rev-vdW-DF2 run on SrAt2 (P-3m1) finished: computed band gap = 2.74 eV
DFT-HSE06 run on K3TiOF5 (Cm) finished: computed band gap = 6.26 eV
DFT-HSE06 run on Ba1 Mn2 N2 (P21/m) finished: computed band gap = 1.37 eV
DFT-HSE06 run on Ge1 P4 Si2 (P-42m) finished: computed band gap = 0.40 eV
DFT-HSE06 run on crawfordite (Na3Sr(CO3)(PO4)) finished: computed band gap = 6.26 eV
DFT-HSE06 run on Ba4 Nb4 O11 (P4/mmm) finished: computed band gap = 0.00 eV
DFT-r2SCAN run on Ir1 K4 O5 (I4) finished: computed band gap = 1.15 eV
DFT-HSE06 run on SrPb2MgCl8 (P2/m) finished: computed band gap = 4.64 eV
OFR2 run on N1 Ta1 (P-62m) finished: computed band gap = 0.00 eV [observed: band gap = 0 eV (ε, hexagonal, a metal, no gap)]
BEEF-vdW run on Pd1 Si2 Ta2 (P4/mbm), constrained to the Hf2PdSi2 lattice finished: computed band gap = 0.00 eV
DFT-HSE06 run on InGa (Cmcm) finished: computed band gap = 0.00 eV
HSEsol run on Mn1 Te2 (P63/mmc) (remark: not the ground state) finished: computed band gap = 0.00 eV
HSEsol run on Cs16Hg8I7Br24Cl (Cm) finished: computed band gap = 3.55 eV
r2SCANh run on chalcopyrite ZnSiP2 (I-42d) finished: computed band gap = 2.04 eV [observed: band gap = 2.1 eV (chalcopyrite, earlier experiments on single crystals)]
DFT-HSE06 run on Hf2 N2 O1 (P1) finished: computed band gap = 3.08 eV
DFT-r2SCAN run on K1 La1 Na1 Nb1 O5 (P4/nmm) finished: computed band gap = 4.05 eV
MS-PBEl run on W (Ibam) finished: computed band gap = 0.00 eV [observed: W (Im-3m): band gap = 0 eV (a metal, no gap)]
DFT-r2SCAN run on V1 W1 (Cmme), constrained to the TaW lattice finished: computed band gap = 0.00 eV
rVV10 run on Br6 H1 Os1 (C2/m), 2 GPa (remark: doubtful: the gap is so narrow that the bands may be crossed or inverted) finished: computed band gap = 0.12 eV
DFT-HSE06 run on B1 Ba1 Mn1 O4 (Pnma) finished: computed band gap = 3.43 eV
DFT (LDA) run on La1 Mg1 Ni2 Sb2 (P-3m1) finished: computed band gap = 0.00 eV
DFT-HSE06 run on Ni1 O6 Po1 Pt1 (P42nm) finished: computed band gap = 0.68 eV
DFT-HSE06 run on O24 Ti7 Zr5 (P2) finished: computed band gap = 4.53 eV
WC run on Al1 Au1 Ba1 Ge2 (I4mm) finished: computed band gap = 0.00 eV